First-principles data

TcNbO$_{4}$ (No. 109) by r2SCAN => density ρ 6.24 g cm⁻³, energy relative to competing phases 7 meV/atom, crystal binding energy relative to isolated atoms 6.30 eV atom⁻¹
NiCr3(PO4)6 (P1) by r²SCAN+U => Fermi-level DOS projected onto Ni 3d orbitals (per eV per Ni atom) 0.13, Fermi-level DOS projected onto Cr 3d orbitals (per eV per Cr atom) 0.60, Fermi-level DOS projected onto P 3p orbitals (per eV per P atom) 0.008, Fermi-level DOS projected onto O 2p orbitals (per eV per O atom) 0.18
Ir$_{2}$Rb$_{3}$H$_{9}$ (No. 194) by r2SCAN => energy separation between the two highest valence bands 0.00 eV
Ag$_{4}$PtPd (No. 47) by r2SCAN => average Bader volume of Pd 16.9 Å³, average Bader volume of Pt 18.8 Å³, average Bader volume of Ag 15.7 Å³
GaY$_{6}$Se$_{3}$S$_{2}$ (No. 12) by r2SCAN => average Bader volume of Y 16.0 Å³, average Bader volume of Ga 33.2 Å³, average Bader volume of Se 32.0 Å³, average Bader volume of S 28.1 Å³
Al$_{4}$InS$_{7}$ (No. 31) by r2SCAN (remark: without LO-TO splitting) => highest phonon wavenumber at q = 0 (without LO–TO splitting) 536 1/cm
Nb$_{2}$TiSe$_{6}$ (No. 12) by r²SCAN+rVV10 => incompressibility 42 GPa
Ge$_{2}$Te$_{3}$ (No. 164) by optB86b-vdW => net spin moment 0.00 μ_B/atom
Ta2CrS6 (P-31m) by rev-vdW-DF2 => electronic density of states near the Fermi level (within about 0.4 eV) 0.335 states/eV per atom, spin polarization near E$_{F}$ -37.77 %, max. atomic spin moment m$_{s}$ 2.249 Bohr magnetons, ΔE$_{mix}$ vs. P$\bar{3}$m1 TaS$_{2}$ and P$\bar{3}$m1 CrS$_{2}$ -46.34 meV/atom
cubic ScS(100)/trigonal PtS$_{2}$(0001) interface by r²SCAN+rVV10 => shortest nearest-neighbour distance across the interface 2.47 Å, interface dipole (ID) -2.55 eV
HgCaO$_{2}$ (No. 166) by r²SCAN + SOC => spin-splitting energy ΔE (VB) 0.00 meV, valence-band spin-splitting coefficient α 0.00 eV Å, spin splitting Δ$_{CB}$ 0.00 meV, CB spin-splitting coefficient α 0.00 eV Å
Ca$_{3}$Ba$_{5}$ (No. 123) by r2SCAN => saturation magnetic polarisation J$_{s}$ 0.008 T, spin polarization P at the Fermi energy 4 %
HgLiCsTe$_{2}$ (No. 119), vacancy on the Hg sublattice by HSE06 (remark: further charges may be stable) => (+2/0) charge transition level above the VBM 0.27 eV, (+2/0) charge transition level below the CBM 1.23 eV, (0/-2) charge transition level above the VBM 0.74 eV, (0/-2) charge transition level below the CBM 0.76 eV
CdAg (P4/nmm) by HSEsol => calculated energy gap 0.00 eV; vs expt.: CdAg (Pm-3m): band gap = 0 eV (metallic, no gap)
Sc4C3 (I-43d) by HSE06 => calculated energy gap 1.03 eV
La$_{2}$C$_{3}$N$_{6}$ (No. 12) by r2SCAN (remark: without LO-TO splitting) => highest phonon wavenumber at q = 0 (without LO–TO splitting) 2063 1/cm; vs expt.: La2C3N6 (C2/c): highest zone-centre phonon = 2029 cm⁻¹ (powder, FT-IR in KBr pellet)
NdCr₄Al₈ (100) surface (I4/mmm, tetragonal), outermost layer NdAl₄, subsurface Al by r2SCAN => work function φ 4.13 eV
Zn$_{3}$CdSe$_{3}$Te (No. 156), +1.5% uniaxial strain along [11-20], other dimensions held by Stillinger-Weber (force field) => lowest Γ-point phonon frequency excluding acoustic modes (imaginary reported as negative) 44.36 1/cm
Sr₂InRhO₆ (P2₁/c, monoclinic) by r2SCAN => net spin moment 0.00 μ_B/atom
AuKSe$_{2}$ (No. 127) by LAK => formation energy per atom -0.71 eV atom⁻¹
GeTe (P63mc), (0001) surface by r²SCAN+rVV10 => surface energy σ 0.15 J m-2
CeSi2 (I41/amd) by r2SCAN => incompressibility 80 GPa
Hf2Ir (Fd-3m) by r2SCAN => bulk modulus 166 GPa
Cs2BaP2O7 (P21/c) by r2SCAN => O 2p orbital occupancy per atom 5.1, barycentre of the filled part of the O 2p band referenced to the valence band edge E$_{v}$ -2.26 eV